Calculated properties

At the PBEsol level, AlB2-type hafnium diboride (P6/mmm) (remark: without LO-TO splitting) shows a highest Γ-point phonon frequency of 819 1/cm.
According to PBEsol, the gallium yttrium nitride GaYN2 (P-4m2) (remark: without LO-TO splitting) has a highest Γ-point phonon frequency of 602 1/cm.
According to PET-OMat-S (machine-learned potential), Ni3P2Cl2 (C2/m) (remark: without LO-TO splitting) has a highest Γ-point phonon frequency of 370 1/cm.
According to PBEsol, SrNi2As2 (I4/mmm) (remark: without LO-TO splitting) has a highest Γ-point phonon frequency of 237 1/cm.
At the PET-OMat-S (machine-learned potential) level, InGaN2 (P-4m2) (remark: without LO-TO splitting) shows a highest Γ-point phonon frequency of 589 1/cm.
According to PET-OMAD-S (machine-learned potential), SnTe (R3m) (remark: without LO-TO splitting) has a highest Γ-point phonon frequency of 31 1/cm. Experimentally, SnTe (rock salt, Fm-3m) has a zone-centre TO phonon of 3.2 meV (4 K).
At the PBEsol level, the scandium gallium nitride Sc2GaN3 (Immm) (remark: without LO-TO splitting) shows a highest Γ-point phonon frequency of 595 1/cm.
At the r2SCAN level, the lithium calcium hafnium fluoride Li2CaHfF8 (I-4) (remark: without LO-TO splitting) shows a highest Γ-point phonon frequency of 532 1/cm.
At the PBEsol level, CaBr2 (calcium bromide) (Fm-3m) (remark: without LO-TO splitting) shows a highest Γ-point phonon frequency of 128 1/cm.
According to PBEsol, VWN2 (Imm2) (remark: without LO-TO splitting) has a highest Γ-point phonon frequency of 653 1/cm.
At the GFN1-xTB (tight binding) level, wurtzite BP (P63mc) (at 3 GPa) (remark: without LO-TO splitting) shows a highest Γ-point phonon frequency of 804 1/cm. In experiments on BP (zinc blende, F-43m) at ambient pressure, the highest zone-centre phonon is 794 cm⁻¹ (300 K, Raman scattering).
At the PET-OMAD-S (machine-learned potential) level, 4H-Ag (P63/mmc) (remark: without LO-TO splitting) shows a highest Γ-point phonon frequency of 176 1/cm.
According to GFN1-xTB (tight binding), the indium gallium aluminum phosphide InGaAlP3 (P3m1) (remark: without LO-TO splitting) has a highest Γ-point phonon frequency of 379 1/cm.
At the SevenNet-l3i5 (machine-learned potential) level, the lead aluminum carbide PbAl2C2 (P-3m1) (remark: without LO-TO splitting) shows a highest Γ-point phonon frequency of 550 1/cm.
At the PBEsol level, Mo2CSi (Pmm2) (remark: without LO-TO splitting) shows a highest Γ-point phonon frequency of 567 1/cm.
At the PBE+D3 level, BAl2P2As (I-4m2) (remark: without LO-TO splitting) shows a highest Γ-point phonon frequency of 633 1/cm.